Computed values

crystal & space group & system & experiment & functional & remark & calculated band-gap energy [eV] \\
\hline
CsLi$_{2}$(NH$_{2}$)$_{3}$ & Cmcm & - & - & hybrid DFT (HSE06) & - & 3.68 \\
LiMnMoO$_{4}$F & C2/c & - & - & hybrid DFT (HSE06) & - & 3.28 \\
π-ErBO$_{3}$ & - & - & - & hybrid DFT (HSE06) & 4f levels left out & 7.44 \\
beryllium tungsten nitride (Be$_{3}$WN$_{4}$) & P6$_{3}$mc & - & - & hybrid DFT (HSE06) & - & 4.31 \\
indium aluminum phosphide (InAlP$_{2}$) & I-42d & (001) biaxial strain, ε = +1.5% & Al0.5In0.5P (alloy, F-43m): smallest direct gap = 2.61 eV (film, 6e+17 carriers per cm³, p-type cladding layer in laser structure, photoreflectance) & HISS+SOC & - & 2.42 \\
SrHfGeO$_{5}$ & C2/c & - & - & hybrid DFT (HSE06) & - & 5.47 \\
Li3DyAs2 & P-3m1 & - & - & hybrid DFT (HSE06) & 4f levels left out & 0.59 \\
Na2Ga2SiS6 & Fdd2 & - & band gap = 3.93 eV (orthorhombic) & hybrid DFT (HSE06) & - & 4.02 \\
La2SeS2 & P-3m1 & - & - & hybrid DFT (HSE06) & - & 2.97 \\
BAsO4 & F-43m & - & - & HISS+SOC & - & 7.37 \\
calcium tin selenide (CaSn$_{2}$Se$_{3}$) & Immm & - & - & SOGGA & - & 0.27 \\
Mg-Pt-Ga compound MgPtGa & P-62m & - & - & DFT (r2SCAN) & - & 0.00 \\
chalcopyrite MgSiP2 & I-42d & - & band gap = 2.34 eV (chalcopyrite, UV-vis-NIR transmittance) & GW (G0W0 from r²SCAN) & - & 2.34 \\
Ti-Ga compound TiGa$_{3}$ & Pm-3m & - & TiGa3 (tetragonal, I4/mmm): band gap = 0 eV (a metal, no gap) & DFT (r2SCAN) & - & 0.00 \\
potassium thallium bismuth fluoride (KTlBiF$_{6}$) & P31c & - & - & hybrid DFT (HSE06) & - & 4.01 \\
BaGe$_{3}$Te$_{4}$ & Pm & (100) biaxial strain, ε = -0.75% & - & DFT (PBEsol) & doubtful: it relaxed to a cell whose proportions differ from the given one's by over 8% & 0.46 \\
TiTeO4 & Pnna & - & - & r²SCANh & - & 3.79 \\
Pt-Pd-Zn compound Pt$_{3}$Pd$_{2}$Zn$_{4}$ & P-3m1 & (10-11)-oriented surface, 10.1 Å slab & - & HISS & - & 0.00 \\
gold fluoride (AuF$_{3}$) & P6$_{3}$22 & - & - & DFT (PBEsol) & - & 0.00 \\
Mn2CoPo3 & I-4m2 & - & - & DFT (r2SCAN) & - & 0.99 \\
iron cobalt silicide (Fe$_{5}$Co$_{6}$Si) & Immm & - & - & hybrid DFT (HSE06) & - & 0.00 \\
Co$_{2}$Ge$_{3}$O$_{8}$ & C2/m & - & - & hybrid DFT (HSE06) & - & 3.74 \\
Cd$_{2}$Sn$_{2}$SbP$_{3}$ & C2 & - & - & hybrid DFT (HSE06) & - & 0.81 \\
silver gallium aluminum sulfide (Ag$_{2}$GaAlS$_{4}$) & I-4 & - & - & hybrid DFT (HSE06) & - & 2.70 \\
calcium titanium bismuth oxide (Ca$_{2}$TiBiO$_{6}$) & R3 & in the Ca$_{2}$SnBiO$_{6}$ lattice & - & DFT (PBEsol) & - & 0.00 \\
CsCeS3 & C2/m & - & - & r²SCAN+rVV10 & - & 0.58 \\
CS$_{2}$ & Cmce & external pressure of 2 GPa & - & HSE06+D3 & - & 3.61 \\
PbLaAuSeTe2 & Cmcm & - & - & WC & - & 0.71 \\
Rh-Pt-Pd compound RhPt$_{3}$Pd$_{3}$ & R-3 & (0001)-oriented surface, 9.0 Å slab & - & DFT (PBEsol) & - & 0.00 \\
AgMnF3 & Pm-3m & on the lattice of AgZnF3 & - & PBEsol+DMFT & - & 1.82 \\
CoSI & C2/m & - & - & hybrid DFT (HSE06) & - & 1.41 \\
In$_{2}$Ge$_{2}$S$_{7}$ & Fd-3m & external pressure of 8 GPa & - & SOGGA & - & 0.00 \\